{"compound": "cubic TaNi3", "space_group": "Pm-3m", "method": "SevenNet-l3i5 (machine-learned potential)", "wavenumber of the lowest-lying optical phonon at the Brillouin zone centre (negative if imaginary) [cm⁻¹]": 127.1}
{"compound": "hexagonal NaBeSb", "space_group": "P63/mmc", "method": "r2SCAN", "volume [Å^3/atom]": 23.2, "observed": "volume = 23.10 Å³/atom (diffraction)"}